Calculated properties

HSE06 gives SrLa₂H₄O₂ [I4/mmm, No. 139] a calculated direct band gap of 3.43 eV.
r²SCAN gives VO₂(ClO₂) [C2, No. 5] a D_calc of 3.00 g cm⁻³, an E_compound − E_competing phases of 182 meV atom⁻¹ and a cohesion energy of 4.18 eV per atom.
r²SCAN predicts that double perovskite NaLa₂TaO₆ has a D_calc of 6.91 g cm⁻³, an E_compound − E_competing phases of -6 meV atom⁻¹ and a cohesion energy of 6.75 eV per atom.
GGA-PBEsol gives Zr₂CI₂ [P3̄m1, No. 164] a minimum eigenvalue of the electron-phonon resistivity tensor ρ_e-ph at 300 K of 26.11 μΩ·cm, a ratio of the resistivity along the least conductive direction to that along the most conductive of 13.78, an electron-phonon resistivity at 77 K in the Ziman approximation of 4.59 μΩ·cm, a temperature coefficient of resistivity (TCR) due to electron-phonon scattering at 300 K of 0.41 % per K, a Drude scattering time τ at 300 K of 40.6 fs and an unscreened plasma energy ħω_p calculated with the PBEsol functional of 1.78 eV.
r2SCAN+U predicts that Li₂VOF₄ [Cmcm, No. 63] has a formation energy per atom of -3.01 eV per atom.
GGA-PBE predicts that AlB2-type TaB2 [P6/mmm] (-3.6% uniaxial strain along [11-20]) has a mean atomic volume of 9.1 Å^3/atom. When unstrained TaB2 (P6/mmm) is measured, the volume is 8.81 Å³/atom (diffraction).
r2SCAN+rVV10, averaged at 300 K gives FeIn2GaTe4 [C2] a ⟨m_h*⟩ of 0.54 mₑ.
HSE06+D3 predicts that BN [P6̄m2, No. 187] has a magnetization M of 0.00 μB per atom.